Calculated properties

* Pd₄AgP [C2/c, monoclinic]: r²SCAN unscreened plasma energy of the conduction electrons 4.07 eV, minimum principal-axis bare plasma energy ħω_p,min 3.51 eV, plasmonic quality factor −ε1/ε2 at 633 nm 0.12, fraction of incident sunlight absorbed by an opaque specimen 41 %, luminous transmittance of a 10 nm thick film 29 %, width of the hyperbolic region 0.00 eV
* α-UO₃ [P3̄m1, trigonal]: DD-r²SCANH calculated minimum vertical band gap 3.270 eV [measured: UO3 (P21): band gap 2.17 eV (experimental value quoted from Idriss)]
* Sr₂MgOsO₆ [I4/m, tetragonal]: r²SCAN mean on-site force constant Φii of Sr 83 N/m, mean on-site force constant Φii of Mg 173 N/m, mean on-site force constant Φii of Os 756 N/m, mean on-site force constant Φii of O 190 N/m
* RbGaC₂O₆ [R3̄, rhombohedral]: r²SCAN+D3(BJ) V/N 12.5 Å^3/atom
* In₄NPSbAs [I4̄, tetragonal]: r²SCAN frequency of the lowest Γ-point optical mode (negative values denote imaginary frequencies) 57.13 cm⁻¹
* AlS [Fmm2, orthorhombic]: r²SCAN+D3(BJ) calculated minimum vertical band gap 2.866 eV
* Fe₂Pd₂Pt [Immm, orthorhombic]: r²SCAN interband ε2 at 0.5 eV 50, interband ε2 at 0.75 eV 32, interband ε2 at 1 eV 22, interband ε2 at 1.25 eV 21, interband ε2 at 1.5 eV 25, interband ε2 at 2 eV 27
* Au(HF2)F4 [C2]: r²SCAN+rVV10 E_f -1.16 eV atom⁻¹